DFT results

Formula & Space group & System & experiment & Functional & Result \\
\hline
Hf₃HgB₄ & P6̄m2 & - & - & r²SCAN & enthalpy of formation -0.83 eV per atom \\
TcOCl₂ & Immm & - & - & r2SCAN+rVV10 & calculated density 4.15 g/cc; decomposition energy ΔEd (compound minus competing phases) 78 meV/atom; cohesive energy (E_coh) 4.25 eV per atom; density of states at the Fermi level 0.48 per eV per atom \\
MgZn₇ & P6̄m2 & wavelength: 532, thickness: 10 & - & PBEsol, for the best-conducting or the mean polarisation & first plasmon energy Ep (best-conducting or mean polarisation) 12.55 eV \\
tetragonal diplatinum silicide & - & at 1.5 gigapascals & Pt2Si (I4/mmm): resistivity 35.2 μΩ cm (film, 295 K, four-point probe) & GGA-PBEsol & lowest zone-center optical phonon frequency (negative if imaginary) 139.2 1/cm; phonon-limited basal-plane resistivity at 300 K 4.608 micro-ohm cm; phonon-limited electrical resistivity ρc at 300 K 3.435 micro-ohm cm; λe-ph 0.262; electronic mean free path ℓ at 300 K 36.59 nm \\
Sc₃RhC₄ & C2/m & - & - & r²SCAN & enthalpy of formation -0.62 eV per atom \\
1T-titanium diselenide & - & two-dimensional crystal, 1-layer & - & optB88-vdW & cleavage energy 0.41 J/m^2 \\
ScGaN₂ & R3̄m & -0.5% (0001) biaxial strain & - & GGA-PBEsol & C33 440.5 GPa; C44 86.03 GPa; strain energy per atom 0.885 meV/atom; average in-plane stress (tensile positive) -2.646 GPa; νH 0.291; longitudinal sound velocity vl (polycrystalline) 8.024 km s⁻¹ \\
layered LiRhO2 & R-3m & - & - & GGA-PBEsol & lowest zone-center optical phonon frequency (negative if imaginary) 145.7 1/cm \\
C54 titanium disilicide & Fddd & - & - & GGA-PBEsol & first-shell Si bond distance (max.) 2.767 Å \\
Hf₂ZrTa₃N₆ & P3m1 & - & - & GGA-PBEsol & bulk modulus K 314 GPa \\
BaMn₂AsO₆ & Cm & - & - & r²SCAN & net magnetic moment μ 0.00 μB/atom \\
MgAl2O4 spinel & Fd-3m & - & a = 8.08 Å, density 3.58 g/cm³ (spinel) & GGA-PBEsol & a-axis length 8.106 Å; calculated density 3.549 g/cc; average nearest-neighbor distance 1.926 Å \\